We ran r2SCAN+rVV10 on orthorhombic GeS (Pnma, no. 62) and found that its pressure shift rate of the highest-frequency vibrational mode is -1.2 cm-1/GPa, its Grüneisen constant of the highest-frequency vibration is -0.10, its smallest Gruneisen parameter of phonon modes at 50 cm-1 and above is -0.9 and its modulus of volume elasticity is 26 GPa. Experiment gives it a bulk modulus of 40.7 GPa (alpha-SnS type).
We ran r2SCAN meta-GGA on foordite (SnNb<sub>2</sub>O<sub>6</sub>) and found that its computed band gap E<sub>g</sub> is 1.93 eV. In experiments on SnNb2O6 (C2/c), the optical gap is 2.3 eV (powder, diffuse reflectance).
When NiCuGa<sub>4</sub> (P4/mmm, no. 123) is calculated with r2SCAN meta-GGA, the width of the spectral range with hyperbolic behavior is 0.00 eV, the C*<sub>ab</sub> is 16, the L* colour parameter is 77, the CIE a* is 9, the b* value is -13 and the smallest principal plasma frequency ħω_p is 7.91 eV.
We ran r2SCAN+rVV10 on amorphous Hf<sub>0.5</sub>La<sub>0.39</sub>Si<sub>0.11</sub>O<sub>1.475</sub>N<sub>0.22</sub> (remark: a learned potential made the glass; this method failed its lab check; its conductivities tend to be low) and found that its κ<sub>AF</sub> at 100 K is 0.381 W/m-K, its κ<sub>AF</sub> at 150 K is 0.506 W/m-K, its κ<sub>AF</sub> at 200 K is 0.597 W/m-K, its κ<sub>AF</sub> at 250 K is 0.661 W/m-K, its κ<sub>AF</sub> at 400 K is 0.761 W/m-K and its κ<sub>AF</sub> at 500 K is 0.791 W/m-K.
When NbVO5 (P4/nmm) (at 6 GPa) is calculated with GGA-PBEsol (remark: without LO-TO splitting), the highest-frequency Γ mode without LO–TO splitting is 1006 cm-1.
When MgCoGe (P4/nmm) is calculated with PBEsol+DMFT, the largest persistent d-electron local moment in the paramagnet is 0.158 μ_B, the max. instantaneous d moment is 1.369 μ_B and the mass enhancement m*/m is 1.280.
We ran r2SCAN+rVV10 on RbSmS<sub>4</sub> (P4/nbm, no. 125) (remark: 4f levels left out) and found that its computed E<sub>g</sub>^dir is 1.78 eV.
We ran r2SCAN meta-GGA on Ti10Ge3Si3 (P-62m) and found that its mean Bader charge on titanium atoms is 1.12 e, its mean Bader charge on germanium atoms is -1.81 e and its mean Bader charge on silicon atoms is -1.93 e.
We ran HSE06 hybrid DFT on KMnCrCl<sub>6</sub> (P-31c, no. 163) and found that its computed band gap E<sub>g</sub> is 3.36 eV.
We ran PET-OMat-S (machine-learned potential) on GaAl<sub>2</sub>BAs<sub>4</sub> (R3m, no. 160) and found that its min. optical phonon freq. at Γ (imag. as negative) is 54.68 cm-1.
We ran r2SCAN meta-GGA on HoMgNi (Cmcm) and found that its bulk modulus is 61 GPa.
When KSbS<sub>2</sub> (C2/c, no. 15) (-1.5% axial strain in the [010] direction) is calculated with r2SCAN meta-GGA (remark: without LO-TO splitting), the highest-frequency Γ mode without LO–TO splitting is 334 cm-1.
We ran r2SCAN meta-GGA on Na<sub>2</sub>Ta<sub>2</sub>(P<sub>2</sub>O<sub>7</sub>)<sub>3</sub> (P6<sub>3</sub>/m, no. 176) and found that its principal EFG component V<sub>zz</sub> at the Ta site is 5.40 ×10²¹ V/m², its EFG asymmetry parameter η at the Ta site is 0.00, its Ta quadrupolar coupling constant C<sub>Q</sub> (absolute value) is 414 MHz, its frequency of the uppermost Ta NQR line is 88.6 MHz, its principal EFG component V<sub>zz</sub> at the P site is -5.80 ×10²¹ V/m² and its EFG asymmetry parameter η at the P site is 0.53.
When 1T-SnSe2 (P-3m1) (+2.25% uniaxial strain along [1-100]) is calculated with DFT-LDA, the computed minimum direct energy gap is 0.703 eV. In the lab, unstrained SnSe2 (CdI2 type, P-3m1) shows a smallest direct gap of 1.97 eV (single crystal, 77 K, allowed direct transitions, optical absorption edge).
We ran GGA-PBEsol on ScSnO<sub>2</sub> (C2/m, no. 12) and found that its average volume per atom is 14.7 A^3/atom.
We ran r2SCAN+rVV10 with HSE06 band edges on antimony replacing tin (Sb<sub>Sn</sub>) in Mg<sub>2</sub>Sn<sub>2</sub>As<sub>3</sub>P (C2, no. 5) and found that its full width at half maximum of the emission band at 300 K for hole capture at charge 0 is 0.25 eV.
When LuOI (P4/nmm) is calculated with r2SCAN with spin–orbit coupling, the valence-band spin-splitting energy is 0.00 meV, the k-linear spin-splitting coefficient of the valence band is 0.00 eV Å, the conduction-electron spin splitting is 0.00 meV and the spin-splitting coefficient α<sub>CB</sub> is 0.00 eV Å.
We ran r2SCAN with HSE06 band edges on interstitial H in Al3BC3 (P63cm) (remark: further charges may be stable) and found that its ε(+1/−1) − E<sub>v</sub> is 1.40 eV and its E<sub>c</sub> − ε(+1/−1) is 1.17 eV.
When rhombohedral BaBiO<sub>3</sub> is calculated with HSE06 with spin–orbit coupling, the intrinsic a-axis conductivity normalised by the relaxation time τ at 600 K is 0.033 ×10¹⁸ per Ω m s, the intrinsic a-axis conductivity normalised by the relaxation time τ at 900 K is 0.45 ×10¹⁸ per Ω m s, the c-axis electrical conductivity per relaxation time σ/τ of the undoped material at 600 K is 0.026 ×10¹⁸ per Ω m s and the c-axis electrical conductivity per relaxation time σ/τ of the undoped material at 900 K is 0.37 ×10¹⁸ per Ω m s.
We ran r2SCAN meta-GGA on an oxygen-site vacancy (V<sub>O</sub>) in amorphous Hf<sub>33.33</sub>O<sub>66.67</sub> (site-averaged) (remark: the same calculation in HSE06 failed its lab check; a learned potential made the glass) and found that its ε(+2/+1) − E<sub>v</sub> is 3.64 eV, its ε(+1/0) − E<sub>v</sub> is 3.43 eV, its ε(0/−1) − E<sub>v</sub> is 4.11 eV, its ε(−1/−2) − E<sub>v</sub> is 4.05 eV, its ε(+2/0) − E<sub>v</sub> is 3.53 eV and its ε(0/−2) − E<sub>v</sub> is 4.08 eV.
When B1 InN (uniaxial [111] strain of +1%, laterally clamped) is calculated with r2SCAN meta-GGA (remark: without LO-TO splitting), the highest-frequency Γ mode without LO–TO splitting is 272 cm-1. Measurements on InN (F-43m) find a highest zone-centre phonon of 457 cm⁻¹ (film, Raman scattering).
When MnAu<sub>3</sub>Ga (P2<sub>1</sub>/m, no. 11) is calculated with r2SCAN meta-GGA, the formation enthalpy is -0.22 eV per atom.
We ran r2SCAN meta-GGA on V<sub>4</sub>Ir<sub>2</sub>CN (P-3m1, no. 164) and found that its shear modulus G is 165 GPa, its Young's modulus (Y) is 418 GPa, its Poisson ratio (ν) is 0.27, its calculated density is 11.3 g/cm^3, its bulk modulus B is 298 GPa and its universal anisotropic index is 0.10.
When 4H-SnS<sub>2</sub> (shear strain of +0.75% between the [1-100] and [11-20] directions) is calculated with optB88-vdW, the min. optical phonon freq. at Γ (imag. as negative) is 31.11 cm-1.